[DFT (PBEsol)] C3TiV2 (Immm): mean atomic volume = 9.1 Å^3/atom
[r²SCAN+rVV10] AsNaS2 (C2/c): mean atomic volume = 21.9 Å^3/atom [experiment: AsNaS2 (P21/c): volume 23.00 Å³/atom (diffraction)]
[DFT (r2SCAN)] CsP2Pt3Ru (P4/nmm): mean atomic volume = 20.6 Å^3/atom
[DFT (r2SCAN)] Cs3H5Mg (I4/mcm): mean atomic volume = 24.6 Å^3/atom [experiment: volume 24.90 Å³/atom (diffraction)]
[DFT (r2SCAN)] K2Li3InO4 (P-1): mean atomic volume = 13.3 Å^3/atom
[DFT (PBE)] Ba2O6SnTi (Fm-3m), +1% isotropic strain within the (001) plane: mean atomic volume = 14.0 Å^3/atom
[SCAN] InP, under uniaxial strain of -0.5% in the [111] direction: mean atomic volume = 25.4 Å^3/atom [experiment: unstrained InP (F-43m): volume 25.27 Å³/atom (diffraction)]
[DFT (r2SCAN)] LiGaF4 (P2/c): mean atomic volume = 10.3 Å^3/atom
[r²SCAN+rVV10] NiZr2S4 (R-3m): mean atomic volume = 20.5 Å^3/atom
[r²SCAN+rVV10] Tl4HgBr6 (P4/mnc): mean atomic volume = 31.0 Å^3/atom [experiment: volume 32.29 Å³/atom (diffraction)]
[r²SCAN+U+rVV10] Mn4O16Ti7 (P-1): mean atomic volume = 11.7 Å^3/atom
[DFT (PBE)] Al2GaP3 (I-4m2): mean atomic volume = 20.9 Å^3/atom
[r²SCAN+rVV10] Ag2ClCsI2 (P4/mmm): mean atomic volume = 34.1 Å^3/atom
[PET-OMat-S (machine-learned potential)] AuCuPd2 (P3m1): mean atomic volume = 15.2 Å^3/atom
[PET-OMat-S (machine-learned potential)] PbSnTe2 (Pmma), -0.5% isotropic strain within the (001) plane: mean atomic volume = 34.6 Å^3/atom
[DFT (r2SCAN)] post-perovskite F3NaZn (Cmcm): mean atomic volume = 11.3 Å^3/atom [experiment: F3NaZn (Pnma): volume 11.72 Å³/atom (293 K, diffraction)]